First-principles data

Tl2U3Te6 (C2/m, monoclinic); r²SCAN+rVV10; electrons per atom (filled shells, Te 5s): 1.7; band centre from the Fermi level (filled shells, Te 5s): -10.98 eV; electrons per atom (filled shells, Te 5p): 4.3; band centre from the Fermi level (filled shells, Te 5p): -2.54 eV
Cu7Pd2 (P-31m, trigonal); EAM (force field); volume: 12.6 Å³/atom
ZnMnIn2O6 (R3); r²SCAN+U and HSE06; static dielectric constant: 15.7
4H(a)-tantalum diselenide, atomically thin sheet, 2-layer; r²SCAN+rVV10; density of states within about 0.2 eV of the Fermi level: 0.774 states/eV per atom
skutterudite Ge3Ir2Se3; r2SCAN meta-GGA; electron effective mass: 0.44 m_e
Zr3PtPd2Al3 (P-62m, hexagonal), (10-10) surface, d_slab = 6.0 Å; r²SCAN+SOC; work function: 3.47 eV
Pd4NiAgSn2 (P4/nmm); TPSS (remark: doubtful: it includes the strain energy of another functional's geometry); formation energy: -0.41 eV/atom
CdIn2Se4 (I-42m), holes; HSE06 with spin–orbit coupling; Seebeck coefficient at 900 K (doping 1e+18 per cm³): 682 μV/K; Seebeck coefficient at 900 K (doping 1e+19 per cm³): 485 μV/K; Seebeck coefficient at 900 K (doping 1e+20 per cm³): 295 μV/K; Seebeck coefficient at 900 K (doping 1e+21 per cm³): 138 μV/K
ZrCuSn (Pnma, orthorhombic), neutral copper vacancy, Cu-rich conditions; r2SCAN meta-GGA; formation energy: 0.51 eV
GeSiO4 (Cmmm, orthorhombic), (001) biaxial strain, ε = -3%; GLLB-SC; calculated band gap: 6.05 eV
CaLaFeTaO6 (Pc, monoclinic); r²SCAN+U; mean spins with what they induce (Fe): 4 μB
Fr2KInAs2 (Ibam); r²SCAN+rVV10; nearest neighbours (In–As): 2.74 Å; nearest neighbours (K–As): 3.28 Å; nearest neighbours (Fr–As): 3.67 Å
strontium pyroniobate (Sr2Nb2O7) (Cmcm, orthorhombic), conduction electrons; r²SCAN with spin–orbit coupling; highest power factor over relaxation time (300 K): 4.0 ×10¹⁰ W/(m K² s); highest power factor over relaxation time (600 K): 9.6 ×10¹⁰ W/(m K² s); highest power factor over relaxation time (900 K): 20 ×10¹⁰ W/(m K² s)
ScSe2 (C2/m), electrons; r²SCAN with spin–orbit coupling (remark: The undoped crystal's own electrons and holes change the coefficient by 10 μV/K or more up to 10¹⁹ per cm³ at 600 K and up to 10¹⁹ at 900 K, and the second set's often at heavier doping and lower temperature too. Those values hang on the gap, and on giving electrons and holes the same relaxation time. r2SCAN usually makes a gap too narrow. HSE06 gives these bands a gap of 0.87 eV); highest power factor over relaxation time (300 K): 7.0 ×10¹⁰ W/(m K² s); highest power factor over relaxation time (600 K): 20 ×10¹⁰ W/(m K² s); highest power factor over relaxation time (900 K): 33 ×10¹⁰ W/(m K² s)
P4/nmm PaAs2(001)/P63/mmc Re(10-10) junction; r²SCAN+rVV10; work of separation: 3.33 J/m²; shortest distance across: 2.50 Å; contact potential: -0.09 eV
hcp aluminum; r2SCAN meta-GGA; strongest Raman line: 161 cm-1
TmPdGe (Imm2, orthorhombic); r2SCAN meta-GGA; elastic constant (C11): 207 GPa; elastic constant (C12): 57.8 GPa; elastic constant (C13): 118 GPa; elastic constant (C22): 160 GPa; elastic constant (C23): 70.6 GPa; elastic constant (C33): 203 GPa
lanthanum zirconate (La2Zr2O7) (Fd-3m, cubic); the RPA on formation and cohesion (on r²SCAN's orbitals) (remark: from hcp Zr); formation energy by the RPA: -3.74 eV per atom [observed: formation enthalpy -4102 kJ/mol (powder, 298 K, high-temperature oxide melt drop solution calorimetry)]
Hg3CdTe4 (P-43m, cubic); HSEsol; calculated least direct gap: 0.29 eV; density: 7.48 g/cm³; energy above competing phases: 2 meV/atom
CrO3 (P21/c); r²SCAN+rVV10; elastic constant (C46): -2.7 GPa
La3FeAl3Si2 (P-62m, hexagonal); r²SCAN with spin–orbit coupling; orbital moments (spins along b, La): -0.002 μB
NiI2F2 (Cmmm, orthorhombic); r²SCAN+U+rVV10; plasma frequency: 4.53 eV; rms Fermi velocity: 5.09 ×10⁵ m/s; resistivity times mean free path: 16.3 ×10⁻¹⁶ Ω m²; lowest plasma frequency: 2.25 eV; highest plasma frequency: 7.16 eV; resistivity times mean free path along best axis: 8.34 ×10⁻¹⁶ Ω m²
BaSrNi6 (R-3m), 2 + 2 superlattice; r2SCAN meta-GGA (remark: doubtful: it includes the strain energy of another functional's geometry); formation energy: 0.00 eV/atom
CrTi3(PO4)6 (R3, rhombohedral); HSE06 hybrid DFT; magnetic moment: 0.00 μB/atom